DFT results

r2SCAN shifted to the HSE06 gap run on kyawthuite (BiSbO4) finished: refractive index along the b axis at 589 nm = 2.16, refractive index n for 589 nm light polarised at 43° to the c axis = 2.17, index of refraction at 28° to the a-axis for a wavelength of 589 nm = 2.24
r2SCAN with spin–orbit coupling run on rhombohedral PbTl3Na3Cl8 (space group R-3m) finished: spin splitting ΔEVB = 0.00 meV, valence-band spin-splitting coefficient α = 0.00 eV Å, conduction-band spin splitting = 0.00 meV, spin-splitting coefficient αCB = 0.00 eV Å
r²SCAN run on tetragonal RhAcSbO (space group P4/nmm) finished: Fermi-level density of states = 0.33 per eV per atom
MACE-MPA-0 (machine-learned potential) run on CaHfGeO5 (space group C2/c) finished: formation enthalpy = -3.0 eV/atom
r²SCAN run on Pd8Ge2P (space group C2/m) finished: Fermi-level DOS projected onto Pd 4d orbitals (per eV per Pd atom) = 0.23, Fermi-level DOS projected onto Ge 4s orbitals (per eV per Ge atom) = 0.063, Fermi-level DOS projected onto Ge 4p orbitals (per eV per Ge atom) = 0.36, Fermi-level DOS projected onto P 3p orbitals (per eV per P atom) = 0.30
PET-OMat-S (machine-learned potential) run on rhombohedral CdCN2 (space group R-3m), iron on the cadmium site (Fe_Cd), 1 out of 13 finished: energy of substitution = 0.9 eV
r²SCAN run on Mg2La3Au3Sn (space group Amm2), (010) surface, 6.5 Å film finished: E_surf = 1.1 J/m^2
HSE03 run on NpBr3 (space group P63/m), +2.4% biaxial strain in the (0001) plane finished: cell volume per atom = 31 Å³ per atom [expt.: unstrained NpBr3 (P63/m): volume 29.73 Å³/atom (diffraction)]
DSH run on orthorhombic InB4N5 (space group Imm2) finished: calculated band gap Eg = 3.8 eV
r²SCAN run on orthorhombic Mn2NiN3 (space group Immm) finished: formation enthalpy = -0.3 eV/atom
r²SCAN run on orthorhombic Ga2Au9Sr3 (space group Immm) finished: ε1 at 633 nm = -9.5, imaginary part of the dielectric function at 633 nm = 15
r2SCAN+U run on monoclinic NaMo2P3O12 (space group C2) finished: Na rms displacement from equilibrium along a, ⟨u_a²⟩^(1/2), at 298 K = 0.165 angstrom, rms displacement of Na along the b axis at 298 K = 0.165 angstrom, root-mean-square displacement of sodium along the c axis at 298 K = 0.122 angstrom, Mo rms displacement from equilibrium along a, ⟨u_a²⟩^(1/2), at 298 K = 0.066 angstrom, rms displacement of Mo along the b axis at 298 K = 0.066 angstrom, root-mean-square displacement of molybdenum along the c axis at 298 K = 0.062 angstrom
r2SCAN shifted to the HSE06 gap with spin–orbit coupling run on xilingolite (Bi2Pb3S6) finished: long-wavelength limit of the optical refractive index n∞ = 3.89, clamped-ion dielectric permittivity ε(∞) = 15.1, refractive index at 589 nm = 4.49, Δn (long-wavelength limit) = 0.571, birefringence Δn at 589 nm = 0.441, energy at which direct absorption first reaches 1 per micrometre = 0.87 eV
r²SCAN run on orthorhombic TiNaCsO3 (space group Cmcm) finished: εs = 11
r2SCAN+rVV10 run on TiSnF6 (space group P2/c) finished: energy above the convex hull = 31 meV per atom, cohesive energy = 4.92 eV/atom, density = 3.79 g/cm³, formation energy E_f calculated with spin–orbit coupling (SOC) = -3.205 eV/atom
r²SCAN run on TbMgCo4 (space group F-43m), (100) surface, ending in 2 Co over Tb and, on the other side, ending in Mg over 2 Co finished: γ_avg = 1.91 J/m^2, tensile surface stress averaged over both faces and all in-plane directions = 1.6 N/m
r²SCAN run on tetragonal Sn2InLa9 (space group P4/mmm) finished: modulus of rigidity (G) = 24.5 GPa, Young's modulus of elasticity = 60.9 GPa, Poisson's ratio σ = 0.24, density = 6.84 g/cm³, bulk modulus B = 39.4 GPa, universal anisotropy index A^U = 0.30
HSE run on tetragonal HgK2O2 (space group I4/mmm), (001) face, K termination above O, from the bulk band edges finished: valence band maximum below the vacuum level = 4.0 eV
r2SCAN+rVV10 run on MoO3-II (space group P2_1/m) finished: calculated widest band gap in the vicinity of the Fermi level = 2.329 eV, calculated energy separation between the highest filled and lowest empty states = 2.329 eV [expt.: MoO3 (Pnma): band gap 2.9 eV]
rev-vdW-DF2 run on TiTa2AlC2 (space group P63/mmc) finished: average DOS within approximately ±0.4 eV of the Fermi level = 0.283 states/eV per atom
HISS run on monoclinic Ca5SrSe6 (space group C2/m) finished: calculated band gap Eg = 3.4 eV
r2SCAN+U+rVV10 run on Cs2MnCl5 (space group I4mm) finished: minimum manganese–chlorine bond distance d_min = 2.30 angstrom, minimum cesium–chlorine bond distance d_min = 3.55 angstrom
r²SCAN run on EuNiGe3 (space group I4mm) finished: cell volume per atom = 18 Å³ per atom
r²SCAN run on orthorhombic HfBa3F10 (space group Cmcm) finished: elastic stiffness C44 = 29.0 GPa, elastic stiffness C55 = 26.0 GPa, elastic stiffness C66 = 30.0 GPa